crystal; space group; system; theory; remark; result; experiment
orthorhombic MnCu2; Pmma; -; r2SCAN; -; "density 8.11 g/cm³; energy above competing phases 36 meV/atom; cohesive energy 3.70 eV/atom; states at Fermi level 0.33 per eV per atom"; -
monoclinic NaYCl4; P2/c; -; r2SCAN+rVV10; -; "energy above hull 9 meV/atom; cohesive energy 4.30 eV/atom; density 2.64 g/cm³"; -
Am3TaO6; P21/c; -; r2SCAN; -; site moments (Ta) 0.07 μB; -
alpha-thallium metal; -; -; revPBE; -; "isotropic shear modulus 5.35 GPa; isotropic Young's modulus 14.9 GPa; isotropic Poisson's ratio 0.388; elastic constant C11 26.3 GPa; elastic constant C12 19.9 GPa; elastic constant C13 17.3 GPa"; shear modulus 2.75 GPa (hcp), Young's modulus 7.94 GPa (293 K, annealed), Poisson's ratio 0.45 (α-Tl, hcp), C11 40.8 GPa (single crystal, 300 K), C12 35.4 GPa (hexagonal, single crystal, 298 K, adiabatic), C13 29 GPa (single crystal, 300 K)
monoclinic MgIr; C2/m; -; r2SCAN; -; "absorption of a small sphere in water (400 to 700 nm) 9.2 μm²/μm³; absorption of a small sphere in water (700 to 1350 nm) 4.3 μm²/μm³"; -
orthorhombic LuCoC2; Amm2; -; revPBE+D3; -; "lattice constant a 3.374 Å; lattice constant b 4.452 Å; lattice constant c 5.906 Å"; a = 3.421, b = 4.488, c = 5.989 Å (295 K, powder X-ray diffraction, on the paper's own axes)
monoclinic Al(SeO4)F; C2/c; at 600 K; r2SCAN; -; "median free path (heat carriers) 4.5 nm; median speed (heat carriers) 3.1 km/s; median lifetime (heat carriers) 1.6 ps"; -
Sr3Ni2Zn2As4; P-3m1; -; r2SCAN; -; "plasma frequency 2.95 eV; rms Fermi velocity 4.07 ×10⁵ m/s; resistivity times mean free path 27.9 ×10⁻¹⁶ Ω m²; lowest plasma frequency 0.14 eV; highest plasma frequency 3.61 eV; resistivity times mean free path along best axis 18.6 ×10⁻¹⁶ Ω m²"; -
tetragonal CrFe5Pd2; I4/mmm; -; rVV10; doubtful; bulk modulus 112 GPa; -
orthorhombic Hg2TaF6; Cmmm; -; r2SCAN+rVV10; -; "states at the Fermi level per eV per atom of its element (Hg 5d) 0.005; states at the Fermi level per eV per atom of its element (Ta 5d) 0.005; states at the Fermi level per eV per atom of its element (F 2p) 0.003"; -
ZrZn4; Imma; -; r2SCAN; -; "colour CIELAB (L*) 79; colour CIELAB (a*) -2; colour CIELAB (b*) 9; colour CIELAB (C*) 9"; -
monoclinic Sr3RhCu3; C2/m; -; r2SCAN; -; "mean Bader basin volume (Sr) 22.0 Å³; mean Bader basin volume (Rh) 27.8 Å³; mean Bader basin volume (Cu) 27.1 Å³"; -
cubic Ra2ZnTeO6; Fm-3m; copper substituting for zinc, 1 in 4; HSE06; -; "theoretical gap between filled and empty levels 2.283 eV; net spin moment of the cell 1 μB; largest spin moment on one atom 0.813 μB"; -
rhombohedral zinc silicate (Zn2SiO4); R-3; -; HSE06+D3; -; formation energy -2.18 eV/atom; formation enthalpy -2.4233 eV/atom (298 K)
triclinic NiVO3; P-1; at 300 K; r2SCAN+U; -; "frequency below which heat is carried in 100 nm grains (50%) 115 cm-1; frequency below which heat is carried in 100 nm grains (90%) 264 cm-1"; -
tetragonal Zn2GeS4; I-4; -; a fit to the RPA's screening (on r2SCAN's bands); -; inverse range of the screening 1.28 Å⁻¹; -
orthorhombic YPd2Al5; Immm; -; r2SCAN; -; "elastic constant (C11) 169 GPa; elastic constant (C12) 74.7 GPa; elastic constant (C13) 61.7 GPa; elastic constant (C22) 172 GPa; elastic constant (C23) 92.2 GPa; elastic constant (C33) 183 GPa"; -
monoclinic C10H8Br2HgN2S2; C2/c; -; r2SCAN+rVV10; -; "energy above hull 273 meV/atom; cohesive energy 4.64 eV/atom; density 2.71 g/cm³; formation energy with spin-orbit coupling -0.034 eV/atom"; -
tetragonal Hf3Ni4Sb4; I-42m; mobile electrons; HSE06+SOC; -; "Seebeck coefficient at 600 K (doping 1e+18 per cm³) -630 μV/K; Seebeck coefficient at 600 K (doping 1e+19 per cm³) -436 μV/K; Seebeck coefficient at 600 K (doping 1e+20 per cm³) -241 μV/K; Seebeck coefficient at 600 K (doping 1e+21 per cm³) -87 μV/K"; -
antiperovskite La3InN; Pm-3m; +3% biaxial strain in the (001) plane; r2SCAN; -; "density 6.398 g/cm³; mean distance to the nearest neighbour 2.801 Å; shortest distance from La to its first shell of neighbours 2.528 Å; longest distance from La to its first shell of neighbours 2.646 Å; strain normal to the (001) plane -1.608 %"; unstrained La3InN (cubic, Pm-3m): density 6.821 g/cm³ (calculated from X-ray lattice parameter)
cubic CaPaF6; Fm-3m; -; r2SCAN; -; volume 22.1 Å³/atom; -
tetragonal double perovskite Cs2AgAuCl6; -; +1.6% uniaxial strain along [001]; B3LYP; -; theoretical band gap 1.54 eV; -
rhombohedral MoBr6; R-3; at 8 GPa; r2SCAN+rVV10; -; "lattice constant a 5.887 Å; lattice constant c 16.21 Å; density 5.891 g/cm³; mean distance to the nearest neighbour 2.427 Å"; -
monoclinic La2Fe2C3; C2/m; -; r2SCAN; -; "shear modulus 52.8 GPa; Young's modulus 135 GPa; Poisson ratio 0.28; density 6.79 g/cm³; hydrostatic bulk modulus 101 GPa; universal anisotropy index 0.94"; -